DFT results

BaTiO₃(100) (P4mm) with a CaS(100) (Fm-3m) overlayer by r2SCAN+rVV10 with HSE06 band edges → valence band offset of CaS with respect to BaTiO₃ 1.74 eV, conduction band offset of CaS with respect to BaTiO₃ 1.85 eV
GaLi₄Br₅ (#156) by HSE → calculated E_gap 2.92 eV
Y₄SiAsS₂ (#10) by r²SCAN → volume 23.2 Å^3/atom
lead borophosphate (PbBPO₅) (#152), -1.2% (10-10) biaxial strain by PET-OMat-S (machine-learned potential) → volume 12.1 Å^3/atom [measured: unstrained PbBPO5 (P3121): volume = 11.55 Å³/atom (diffraction)]
Cs2Tl2NiPdSe4 (Pmm2), 1 + 1 superlattice by HSE → volume 30.6 Å^3/atom
MnZrGe (#62) by r²SCAN → d ln μ/d ln V of the magnetic moment μ 0.84, bulk modulus of elasticity 120 GPa
TiSc₂K₃Te₆ (#12) by r2SCAN+rVV10 → E above hull 9 meV atom⁻¹, cohesive energy 3.92 eV/atom, mass per unit volume 4.50 g/cm^3, spin-orbit-corrected formation energy per atom -1.321 eV/atom
ScFeNiP2 (I-4m2) by r²SCAN → absorptive part of the interband relative permittivity at 3 eV 13, absorptive part of the interband relative permittivity at 5 eV 9.1
C₉H₃I₂NO₂S (#15) by rVV10 → volume 14.7 Å^3/atom
cesium zinc phosphate (CsZnPO₄) (#62) by r²SCAN → electron effective mass m_n* (density of states) 0.44 m₀, effective DOS N_c (T = 300 K) 7.4e+18 per cm³, E_CB2 − E_CB1 1.47 eV, valence-band hole effective mass 4.7 m₀, hole DOS effective mass 9.1 m₀, effective density of states in the valence band at 300 K 6.8e+20 per cm³
Zn2Sn2SeTe3 (R3m) by r²SCAN → lowest ω_opt(Γ) (< 0 if imaginary) -36.65 cm-1
Bi₂Cd (#98) by r2SCAN+rVV10 → α_s (opaque sample) 40 %, fraction of daylight transmitted by a 10-nm-thick film 11 %, bandwidth of hyperbolic dispersion 0.00 eV, average interband ε₂ between 800 and 2500 nm 21
Mo₂BSi (#194) by DFT-LDA → density of states within about 0.2 eV of the Fermi energy 0.466 states/eV per atom
PtAu2Sn4 (R-3m) by r2SCAN+rVV10 → volume 22.7 Å^3/atom
chromium nitride (CrN) (#194) by GW (G₀W₀@r2SCAN) → calculated E_gap 1.47 eV
AgLaSi (#109) by GGA-PBEsol → density of states within about 0.2 eV of the Fermi energy 0.799 states/eV per atom, Hill shear modulus 31.42 GPa, Young's modulus E in the Hill approximation 83.97 GPa, elastic tensor component C11 110.8 GPa, elastic tensor component C12 73.48 GPa, elastic tensor component C13 63.23 GPa
MgBeMn2Te4 (R3m) by HSE (remark: not the ground state) → bulk modulus K 42 GPa
Pd₃Gd (#221) by r2SCAN+D3 → volume 17.1 Å^3/atom [measured: volume = 16.98 Å³/atom (diffraction)]
Sc₄SbP₂ (#63) by r²SCAN → absorptive part of the interband relative permittivity at 0.5 eV 33, absorptive part of the interband relative permittivity at 0.75 eV 18, absorptive part of the interband relative permittivity at 1 eV 11, absorptive part of the interband relative permittivity at 1.25 eV 8.4, absorptive part of the interband relative permittivity at 1.5 eV 7.1, absorptive part of the interband relative permittivity at 2 eV 10
CaPtAl4 (Cmcm) by r²SCAN → bandgap calculated with spin–orbit coupling (SOC) 0.00 eV
NiSiSe3 (C2/m) by r2SCAN+rVV10 → E above hull 56 meV atom⁻¹, cohesive energy 3.97 eV/atom, mass per unit volume 4.73 g/cm^3
zinc metavanadate (ZnV₂O₆) (#38), -1% (001) biaxial strain by r²SCAN → d_max from V to its first coordination shell 1.839 Å, ε_zz (z normal to the (001) plane) 1.055 %
TiNa₂GeO₅(001) surface (#129), terminated by a half layer of Na over O, from the bulk band edges by HSE → VBM depth below vacuum 4.45 eV
BiAsO4 (P21/c), N on O's site, site 4e at 0.36 0.6 0.03 by HSE → (+/0) defect level above the top of the valence band 0.92 eV, (+/0) defect level below the bottom of the conduction band 3.90 eV, (0/-) defect level above the top of the valence band 1.48 eV, (0/-) defect level below the bottom of the conduction band 3.34 eV
PtFr₂H₄ (#139), neutral platinum vacancy, 28-atom host supercell, chemical potentials taken from the elemental phases by r2SCAN+rVV10 → E_form 4.89 eV
In₆Pt₄Ca (#121) by r²SCAN → average Bader charge of Ca 1.44 e, average Bader charge of Pt -1.21 e, average Bader charge of In 0.57 e
Al₈ZrC₇ (#166) by HSE06+SOC → thermopower S (undoped, a direction, 300 K) -404 μV/K, thermopower S (undoped, a direction, 600 K) -226 μV/K, thermopower S (undoped, a direction, 900 K) -162 μV/K
amorphous HfAl2O5, Co on Hf's site by HSE (remark: this method missed its lab check; a learned potential made the glass) → σ of the vertical level E − E_V over sites, q = 0 → -1 0.28 eV, σ of the vertical level E − E_V over sites, q = -1 → -2 0.32 eV, σ of the vertical level E − E_V over sites, q = -2 → -1 0.19 eV, σ of the vertical level E − E_V over sites, q = -3 → -2 0.36 eV
RhNbB₃ (#63) by r²SCAN → average QTAIM atomic volume of Nb 11.2 Å^3, average QTAIM atomic volume of Rh 13.2 Å^3, average QTAIM atomic volume of B 7.6 Å^3
VNiK₂S₄ (#70) by r2SCAN+rVV10 shifted to the HSE06 gap → calculated onset–gap separation (E_onset − E_gap) 0.15 eV, direct absorption onset at α = 10 μm⁻¹ 2.03 eV, limiting efficiency of a 0.5-micrometre-thick solar cell based on the direct absorption spectrum 19.6 %
CsB₂F₈ (#12) by r²SCAN → ΔE_f -2.83 eV/atom
Zn₂Cu₂MgO₅ (#160) by HSE → ΔE_f -1.16 eV/atom